First-principles data

r2SCAN run on FeDyC₂ [Amm2, orthorhombic] finished: energy above the ground-state hull = 20 meV/atom, total density of states (TDOS) at E_F = 0.14 per eV per atom, unrenormalized Sommerfeld coefficient γ_0 = 1.36 mJ/(mol K²), mass density = 8.16 g/cc, total magnetic moment μ_tot excluding 4f electrons = 0.00 μB per formula unit
r2SCAN run on In₂ZnRh₂ [P4/mbm, tetragonal] finished: energy above the ground-state hull = 40 meV/atom, E_coh per atom = 3.87 eV/atom, total density of states (TDOS) at E_F = 0.42 per eV per atom, unrenormalized Sommerfeld coefficient γ_0 = 5.00 mJ/(mol K²), mass density = 9.67 g/cc
r2SCAN run on NbCaSr₂O₆ [P2₁/c, monoclinic] finished: energy above the ground-state hull = 95 meV/atom, E_coh per atom = 5.89 eV/atom, total density of states (TDOS) at E_F = 0.38 per eV per atom, unrenormalized Sommerfeld coefficient γ_0 = 9.0 mJ/(mol K²), mass density = 4.68 g/cc
r2SCAN+rVV10 run on Pt2PTe2 [P63/mmc] finished: energy above the ground-state hull = 246 meV/atom, E_coh per atom = 4.44 eV/atom, total density of states (TDOS) at E_F = 0.51 per eV per atom, unrenormalized Sommerfeld coefficient γ_0 = 6.00 mJ/(mol K²), mass density = 10.52 g/cc, spin-orbit-corrected formation energy per atom = -0.257 eV/atom
r2SCAN run on Al₃Ga₂NiY₃ [P-62m, hexagonal] finished: energy above the ground-state hull = 0.0 meV/atom, E_coh per atom = 4.46 eV/atom, total density of states (TDOS) at E_F = 0.27 per eV per atom, unrenormalized Sommerfeld coefficient γ_0 = 5.67 mJ/(mol K²), mass density = 5.18 g/cc
r2SCAN run on Ti₄MnSe₈ [F-43m, cubic] finished: energy above the ground-state hull = 31 meV/atom, E_coh per atom = 4.50 eV/atom, total density of states (TDOS) at E_F = 0.48 per eV per atom, unrenormalized Sommerfeld coefficient γ_0 = 14.8 mJ/(mol K²), mass density = 4.93 g/cc
r2SCAN run on ZnCuBa [C2/m, monoclinic] finished: energy above the ground-state hull = 48 meV/atom, E_coh per atom = 2.57 eV/atom, total density of states (TDOS) at E_F = 0.60 per eV per atom, unrenormalized Sommerfeld coefficient γ_0 = 4.26 mJ/(mol K²), mass density = 5.87 g/cc
r2SCAN run on Ga₂ScLa₂ [C2/m, monoclinic] finished: energy above the ground-state hull = 32 meV/atom, E_coh per atom = 4.09 eV/atom, total density of states (TDOS) at E_F = 0.66 per eV per atom, unrenormalized Sommerfeld coefficient γ_0 = 7.80 mJ/(mol K²), mass density = 5.60 g/cc
r2SCAN run on Ir₅Fe [Cm, monoclinic] finished: energy above the ground-state hull = 54 meV/atom, E_coh per atom = 6.75 eV/atom, total density of states (TDOS) at E_F = 0.91 per eV per atom, unrenormalized Sommerfeld coefficient γ_0 = 12.90 mJ/(mol K²), mass density = 20.15 g/cc, spin-orbit-corrected formation energy per atom = -0.034 eV/atom
r2SCAN+rVV10 run on Bi₆IrNi [C2/m, monoclinic] finished: energy above the ground-state hull = 24 meV/atom, E_coh per atom = 3.48 eV/atom, total density of states (TDOS) at E_F = 0.45 per eV per atom, unrenormalized Sommerfeld coefficient γ_0 = 8.48 mJ/(mol K²), mass density = 11.24 g/cc, spin-orbit-corrected formation energy per atom = 0.052 eV/atom
r2SCAN+rVV10 run on Ba₃AsBr₂ [Immm, orthorhombic] finished: energy above the ground-state hull = 5 meV/atom, E_coh per atom = 4.02 eV/atom, total density of states (TDOS) at E_F = 0.36 per eV per atom, unrenormalized Sommerfeld coefficient γ_0 = 5.04 mJ/(mol K²), mass density = 4.92 g/cc
r2SCAN run on PtCaGe [Imm2, orthorhombic] finished: energy above the ground-state hull = 0.0 meV/atom, E_coh per atom = 4.86 eV/atom, total density of states (TDOS) at E_F = 0.33 per eV per atom, unrenormalized Sommerfeld coefficient γ_0 = 2.34 mJ/(mol K²), mass density = 8.61 g/cc, spin-orbit-corrected formation energy per atom = -0.956 eV/atom
r2SCAN run on Zr5BSb3 [P63/mcm] finished: energy above the ground-state hull = 0.0 meV/atom, E_coh per atom = 5.59 eV/atom, total density of states (TDOS) at E_F = 0.31 per eV per atom, unrenormalized Sommerfeld coefficient γ_0 = 6.66 mJ/(mol K²), mass density = 7.64 g/cc, spin-orbit-corrected formation energy per atom = -0.891 eV/atom
r2SCAN run on PaC₂ (protactinium dicarbide) [I4/mmm, tetragonal] finished: energy above the ground-state hull = 17 meV/atom, E_coh per atom = 7.58 eV/atom, total density of states (TDOS) at E_F = 0.79 per eV per atom, unrenormalized Sommerfeld coefficient γ_0 = 5.61 mJ/(mol K²), mass density = 10.58 g/cc, spin-orbit-corrected formation energy per atom = -0.391 eV/atom
r2SCAN run on Ga₁₂PdPr₂ [P4/nbm, tetragonal] finished: energy above the ground-state hull = 0.0 meV/atom, total density of states (TDOS) at E_F = 0.25 per eV per atom, unrenormalized Sommerfeld coefficient γ_0 = 8.7 mJ/(mol K²), mass density = 7.07 g/cc
r2SCAN run on In₄AuBa [Cmcm, orthorhombic] finished: energy above the ground-state hull = 45 meV/atom, E_coh per atom = 3.00 eV/atom, total density of states (TDOS) at E_F = 0.29 per eV per atom, unrenormalized Sommerfeld coefficient γ_0 = 4.14 mJ/(mol K²), mass density = 8.16 g/cc, spin-orbit-corrected formation energy per atom = -0.500 eV/atom
r2SCAN+rVV10 run on AgIn3As2Se2 [P-4m2] finished: energy above the ground-state hull = 11 meV/atom, E_coh per atom = 3.25 eV/atom, total density of states (TDOS) at E_F = 0.002 per eV per atom, unrenormalized Sommerfeld coefficient γ_0 = 0.032 mJ/(mol K²), mass density = 5.66 g/cc
r2SCAN run on ordered Sr₀.₅Ca₀.₅Mg [P4/mmm, tetragonal] finished: energy above the ground-state hull = 38 meV/atom, E_coh per atom = 1.89 eV/atom, total density of states (TDOS) at E_F = 0.86 per eV per atom, unrenormalized Sommerfeld coefficient γ_0 = 4.04 mJ/(mol K²), mass density = 2.14 g/cc
r2SCAN run on LaNiPtGa2 [P4/nmm] finished: energy above the ground-state hull = 43 meV/atom, E_coh per atom = 4.79 eV/atom, total density of states (TDOS) at E_F = 0.57 per eV per atom, unrenormalized Sommerfeld coefficient γ_0 = 6.70 mJ/(mol K²), mass density = 9.74 g/cc, spin-orbit-corrected formation energy per atom = -0.798 eV/atom
r2SCAN run on Rh₅RuTa₄ [P-1, triclinic] finished: energy above the ground-state hull = 46 meV/atom, E_coh per atom = 7.06 eV/atom, total density of states (TDOS) at E_F = 0.72 per eV per atom, unrenormalized Sommerfeld coefficient γ_0 = 17.0 mJ/(mol K²), mass density = 14.5 g/cc, spin-orbit-corrected formation energy per atom = -0.530 eV/atom
r2SCAN run on GaCu₃Pt₂ [Pmm2, orthorhombic] finished: energy above the ground-state hull = 107 meV/atom, E_coh per atom = 4.57 eV/atom, total density of states (TDOS) at E_F = 0.25 per eV per atom, unrenormalized Sommerfeld coefficient γ_0 = 3.54 mJ/(mol K²), mass density = 13.54 g/cc, spin-orbit-corrected formation energy per atom = -0.239 eV/atom
r2SCAN run on AlCo₂ZrY [Imm2, orthorhombic] finished: energy above the ground-state hull = 121 meV/atom, E_coh per atom = 4.86 eV/atom, total density of states (TDOS) at E_F = 0.58 per eV per atom, unrenormalized Sommerfeld coefficient γ_0 = 6.80 mJ/(mol K²), mass density = 6.21 g/cc
r2SCAN run on InPt₂Zr₂ [P4/mbm, tetragonal] finished: energy above the ground-state hull = 14 meV/atom, E_coh per atom = 6.08 eV/atom, total density of states (TDOS) at E_F = 0.44 per eV per atom, unrenormalized Sommerfeld coefficient γ_0 = 5.15 mJ/(mol K²), mass density = 11.7 g/cc, spin-orbit-corrected formation energy per atom = -1.040 eV/atom
r2SCAN run on Mo₃Ta₂Ti₂ [C2/m, monoclinic] finished: energy above the ground-state hull = 28 meV/atom, E_coh per atom = 6.15 eV/atom, total density of states (TDOS) at E_F = 1.05 per eV per atom, unrenormalized Sommerfeld coefficient γ_0 = 17.36 mJ/(mol K²), mass density = 10.74 g/cc, spin-orbit-corrected formation energy per atom = -0.129 eV/atom
r2SCAN run on Au₂MgY₃ [P4/mmm, tetragonal] finished: energy above the ground-state hull = 74 meV/atom, E_coh per atom = 4.14 eV/atom, total density of states (TDOS) at E_F = 0.67 per eV per atom, unrenormalized Sommerfeld coefficient γ_0 = 9.42 mJ/(mol K²), mass density = 7.70 g/cc, spin-orbit-corrected formation energy per atom = -0.668 eV/atom
r2SCAN run on Ag₅Ca₆Ge [Cmmm, orthorhombic] finished: energy above the ground-state hull = 42 meV/atom, E_coh per atom = 2.92 eV/atom, total density of states (TDOS) at E_F = 0.53 per eV per atom, unrenormalized Sommerfeld coefficient γ_0 = 15.0 mJ/(mol K²), mass density = 4.77 g/cc
r2SCAN run on MnCu₄Se₄ [I-42m, tetragonal] finished: energy above the ground-state hull = 21 meV/atom, E_coh per atom = 3.56 eV/atom, total density of states (TDOS) at E_F = 0.47 per eV per atom, unrenormalized Sommerfeld coefficient γ_0 = 9.99 mJ/(mol K²), mass density = 5.95 g/cc
r2SCAN run on Al₅Cu₇Zr [Imm2, orthorhombic] finished: energy above the ground-state hull = 9 meV/atom, E_coh per atom = 4.24 eV/atom, total density of states (TDOS) at E_F = 0.26 per eV per atom, unrenormalized Sommerfeld coefficient γ_0 = 7.9 mJ/(mol K²), mass density = 6.33 g/cc
r2SCAN+rVV10 run on rocksalt erbium bismuthide (ErBi) (remark: 4f levels left out) finished: energy above the ground-state hull = 0.0 meV/atom, total density of states (TDOS) at E_F = 0.12 per eV per atom, unrenormalized Sommerfeld coefficient γ_0 = 0.54 mJ/(mol K²), mass density = 10.4 g/cc, spin-orbit-corrected formation energy per atom = -1.050 eV/atom [experiment: formation enthalpy = -180 kJ/mol, or -0.9328 eV/atom (powder, 300 K, direct isoperibolic reaction calorimetry)]
r2SCAN run on Ga₇CuCa₂ [P-4m2, tetragonal] finished: energy above the ground-state hull = 10 meV/atom, E_coh per atom = 3.22 eV/atom, total density of states (TDOS) at E_F = 0.22 per eV per atom, unrenormalized Sommerfeld coefficient γ_0 = 5.1 mJ/(mol K²), mass density = 5.54 g/cc
r2SCAN run on BaAu2InSn [P4/nmm] finished: energy above the ground-state hull = 23 meV/atom, E_coh per atom = 3.54 eV/atom, total density of states (TDOS) at E_F = 0.52 per eV per atom, unrenormalized Sommerfeld coefficient γ_0 = 6.15 mJ/(mol K²), mass density = 9.59 g/cc, spin-orbit-corrected formation energy per atom = -0.643 eV/atom
r2SCAN run on Sc₃As₂Se [Immm, orthorhombic] finished: energy above the ground-state hull = 0.0 meV/atom, E_coh per atom = 5.12 eV/atom, total density of states (TDOS) at E_F = 0.30 per eV per atom, unrenormalized Sommerfeld coefficient γ_0 = 4.26 mJ/(mol K²), mass density = 4.92 g/cc